Calculated properties

Compound	Space group	System	lab value	Method	V/N [Å^3/atom]
Ta4InC2P	P-6m2	-	-	HSE06	14.5
MgCd$_2$Te$_3$	Cc, no. 9	+0.5% uniaxial strain along [010]	-	HSE06	34.8
NaCl-type tungsten mononitride	-	no spin	WN (P-6m2): volume 10.23 Å³/atom (diffraction)	r2SCAN	10.2
BeZn$_3$Te$_4$	P$\bar{4}$3m, no. 215	-3% biaxial strain in the (001) plane	-	BLYP+D3(BJ)-ATM	25.7